TiSnS2 (space group R-3m) by r²SCAN => ΔHf -1.11 eV per atom
BaCaPtO3 (space group C2/m) by r²SCAN => unsigned quadrupole coupling constant (QCC) of Ca 2.44 MHz, highest zero-field quadrupole resonance frequency of the Ca nuclei 0.522 MHz
cubic BP, uniaxial strain ε = -1% along [110] by r²SCAN+D3(BJ)-ATM => E_strain 1.496 meV/atom, tension-positive uniaxial stress -4.178 GPa
CaSc2Ag3 (space group P4/mmm) by r²SCAN => ΔHf -0.26 eV per atom
Ca5VO6 (space group C2/m), +2% uniaxial strain along [010] by GGA-PBEsol (remark: not the ground state) => wavenumber of the lowest-lying optical phonon at the Brillouin zone centre (negative if imaginary) 182.0 cm^-1
α-Zr2N2S by HSE06 => calculated energy band gap 1.42 eV; vs experiment: Zr2N2S (P63/mmc): optical gap 2.9 eV (film, nanostructure, 99 nm, ellipsometry)
BaSrCu2Ga2 (space group P-3m1) by r²SCAN (remark: doubtful) => ħω_p,c 3.375 eV
amorphous Al3O3N, interstitial H, mean over sites by HSE06 (remark: this method failed its lab check in oxides; a learned potential made the glass; only 3 of 6 sites gave a value) => effective Hubbard U in charge state 0 -2.95 eV
HfGeS3 (space group Pnma) by r²SCAN+rVV10 => electron effective mass 0.62 m_0
Sr2Au4In3Bi (space group P-4m2) by r²SCAN => Sr 4d contribution to N(EF) in states per eV per Sr atom 0.48, Au 5d contribution to N(EF) in states per eV per Au atom 0.095, In 5s contribution to N(EF) in states per eV per In atom 0.090, In 5p contribution to N(EF) in states per eV per In atom 0.61, Bi 6s contribution to N(EF) in states per eV per Bi atom 0.072, Bi 6p contribution to N(EF) in states per eV per Bi atom 0.41
C14H8Cl2O2 (space group P2/c) by r²SCAN+rVV10 => shear modulus μ 5.7 GPa, tensile modulus 14.9 GPa, Poisson's ratio 0.31, D_calc 1.65 g/cc, incompressibility K 11.9 GPa, elastic anisotropy index Aᵁ 1.1
Ti4AuSiC2 (space group P-6m2) by GGA-PBEsol => stiffness matrix element C44 89.29 GPa, ν (Hill average) 0.272, longitudinal sound velocity vl (polycrystalline) 6.581 km s⁻¹, transverse elastic wave velocity in the polycrystal 3.685 km s⁻¹, ΘD (elastic) 518.6 K
Ac3Si2S8I (space group C2/c), Va_Si defect, at the chemical potential limit most favorable to the defect by r²SCAN+rVV10 with HSE06 band edges (remark: further charges may be stable) => formation energy E_f of the defect with charge +4 for a Fermi level at the top of the valence band -0.43 eV, formation energy E_f of the defect with charge +3 for a Fermi level at the top of the valence band -0.10 eV, formation energy E_f of the defect with charge +2 for a Fermi level at the top of the valence band -0.33 eV, formation energy E_f of the defect with charge +1 for a Fermi level at the top of the valence band 1.16 eV, formation energy E_f of the defect with charge 0 for a Fermi level at the top of the valence band 2.63 eV, formation energy E_f of the defect with charge -1 for a Fermi level at the top of the valence band 4.74 eV
BaZrSb2O8 (space group P-3m1), at the lattice parameters of BaZrP2O8 by HSE06+BSE => index of refraction at 589 nm (excitons included) 2.008
CaSi (space group P2_12_12_1) by r²SCAN shifted to the HSE06 gap => long-wavelength index of refraction 4.04, high-frequency dielectric constant 16.3, refractive index at a wavelength of 589 nm 4.27, long-wavelength birefringence 0.216, birefringence at 589 nm 0.663, absorption threshold for vertical transitions at α = 1 μm⁻¹ 1.02 eV
HfTiRh2Sb2 (space group Pm) by HSE06 => calculated direct gap Eg^dir 1.47 eV, calculated Eg (with SOC) 1.41 eV, calculated SOC-corrected minimum direct gap 1.44 eV
Hf2Zr6ON (space group Fm-3m), +1% uniaxial strain along [110], other dimensions held by AM05 => electronic density of states near the Fermi level (within about 0.2 eV) 0.802 states/eV per atom
U(PO4)F (space group Pnma) by r²SCAN+U => electron density-of-states effective mass 24 m_0, 300 K effective density of conduction-band states NC 2.9e+21 cm^-3, spacing of the two lowest conduction bands in the spin channel of the CBM 0.00 eV, mh* 27 m_0, hole DOS mass mdh 16 m_0, hole effective density of states (Nv) at room temperature 1.6e+21 cm^-3
Ag3Ga4 (space group P-1) by r²SCAN => ρ × λ (worst axis) 14.7 ×10⁻¹⁶ Ω m²
a-La-Zr-O (cation ratio La:Zr = 57:43) by r²SCAN+rVV10 (remark: a learned potential made the glass) => harmonic specific heat at 500 K 0.428 J/(g K), harmonic specific heat at 600 K 0.438 J/(g K)
Ba2CaPo3 (space group P-3m1) by r²SCAN+rVV10 => E_hull 19 meV/atom, E_coh 4.10 eV per atom, D_calc 6.26 g/cc, DFT+SOC formation energy -1.665 eV per atom
HfCr6P4 (space group P-6m2) by r²SCAN => stiffness matrix element C11 261 GPa, stiffness matrix element C12 43.9 GPa, stiffness matrix element C13 86.9 GPa, stiffness matrix element C33 264 GPa, stiffness matrix element C44 122 GPa
Cd4OF6 (space group P4_2/nmc), 300 K by r²SCAN => median mean free path (MFP) of heat-conducting phonons 29 nm, median speed of heat-carrying phonons 2.2 km s⁻¹, median heat-carrier lifetime 11 ps
Ba2ScCmO6 (space group Fm-3m) by r²SCAN => real part of the relative permittivity at 633 nm 2.8, imaginary part of the dielectric function at 633 nm 1.6